monoclinic SrTiV<sub>2</sub>O<sub>8</sub> (C2/c) / r²SCAN shifted to the HSE06 gap / lowest photon energy with direct absorption coefficient α<sub>dir</sub> ≥ 1 μm⁻¹: 4.05 eV / theoretical energy difference ΔE (absorption onset minus band gap): 0.11 eV / lowest photon energy with direct absorption coefficient α<sub>dir</sub> ≥ 10 μm⁻¹: 4.54 eV / absorption coefficient at 589 nm from direct transitions: 0.00 per μm / η<sub>max</sub> of an ideal 0.5 μm thick solar cell (direct transitions only): 0.0 %
triclinic Cu<sub>3</sub>O<sub>2</sub>Cl<sub>2</sub> (P-1) / r²SCAN+rVV10 / hole effective mass at 4 degrees from the crystallographic a direction: 1.2 mₑ / effective hole mass 18° away from the [01−1] direction: 8.5 mₑ / m<sub>h</sub> at 15° to the (001) plane normal: 49 mₑ
monoclinic Sr<sub>2</sub>Ir<sub>2</sub>Ga<sub>2</sub>B (C2/m) / DFT-r2SCAN / shortest Ir–B distance: 1.93 Å / shortest Ir–Ga distance: 2.48 Å / shortest Sr–B distance: 2.94 Å
orthorhombic BaSnGeSbAs (Pmm2) / DFT-r2SCAN / MFP below which phonons contribute 50% of κ<sub>lat</sub> at 300 K (r²SCAN, BTE): 30.2 nm / Γ<sub>4ph</sub>/Γ<sub>total</sub> of heat-carrying phonons at 300 K (r2SCAN, BTE): 11.3 %
monoclinic RhAsP (P2<sub>1</sub>/c) / r²SCAN shifted to the HSE06 gap / real part of the refractive index for E ∥ b at 589 nm: 4.59 / refractive index at 589 nm for light polarized at 17° to a: 4.57 / refractive index at 40° from [001] at a wavelength of 589 nm: 5.04
YRu2Ga2B (P4/mmm) / DFT-r2SCAN / ε′(633 nm): 4.1 / imaginary part of the dielectric constant at a wavelength of 633 nm: 14
ZrNbC2 (R-3m), (0001) surface, ending in half a plane of Zr over C / DFT-r2SCAN / E<sub>surf</sub>: 3.70 J/m²
Ti5NbSn2 (I4/mmm) / DFT-r2SCAN / plasma frequency ω<sub>p</sub>: 2.06 eV / root-mean-square Fermi velocity: 1.97 ×10⁵ m/s / interconnect figure of merit ρλ: 25.2 ×10⁻¹⁶ Ω m² / ħω_p,min: 1.99 eV / highest plasma frequency ω<sub>p</sub> in any direction: 2.21 eV / ρλ product along the best axis: 21.7 ×10⁻¹⁶ Ω m²
Rb2YBiSe4 (P2/m), at 600 K / r²SCAN+rVV10 / cubic anharmonic force as a percentage of the harmonic force at classical thermal displacements: 29 / percentage contribution of four-phonon processes to the scattering of heat-carrying phonons: 13 / percentage of lattice thermal conductivity from wave-like tunnelling: 18
face-centered cubic Pd(100) on cubic BaZrO<sub>3</sub>(100) / r²SCAN+rVV10 (remark: this method failed a lab check: work of separation) / work of separation (WoS): 1.49 J/m²
rhombohedral Cu<sub>2</sub>SnBr<sub>6</sub> (R-3) / r²SCAN+rVV10 / lattice thermal conductivity along the a axis at 300 K from the Boltzmann transport equation with r2SCAN: 1.10 W/(m K) / lattice thermal cond. κ<sub>latt</sub> ∥ b (T = 300 K, r2SCAN, Boltzmann eq.): 1.10 W/(m K) / c-axis lattice thermal conductivity at 300 K from the Boltzmann transport equation with r2SCAN: 0.46 W/(m K) / MFP below which phonons contribute 50% of κ<sub>lat</sub> at 300 K (r²SCAN, BTE): 16.5 nm / isotope-pure κ<sub>ph</sub> at T = 300 K, averaged over directions (BTE, r2SCAN): 0.89 W/(m K) / Γ<sub>4ph</sub>/Γ<sub>total</sub> of heat-carrying phonons at 300 K (r2SCAN, BTE): 18.6 %
ScInAl2N4 (C2/m) / DFT-PBEsol (remark: doubtful) / hole effective mass (harmonic mean over directions): 0.527 mₑ
rhombohedral K<sub>4</sub>LiPa<sub>3</sub>Te<sub>8</sub> (R-3m) / DFT-HSE06 / theoretical band gap: 0.00 eV
trigonal Au<sub>2</sub>SnInSb (P3m1) / r²SCAN+SOC / volume per atom: 24.3 Å^3/atom
AuCu I / DFT-r2SCAN / volume per atom: 14.5 Å^3/atom [experiment: volume 14.39 Å³/atom (diffraction)]
monoclinic La<sub>3</sub>Rh<sub>2</sub>Zn<sub>4</sub> (C2/m) / DFT-r2SCAN / 450 nm reflectance: 53 % / 550 nm reflectance: 52 % / 633 nm reflectance: 54 % / 650 nm reflectance: 56 %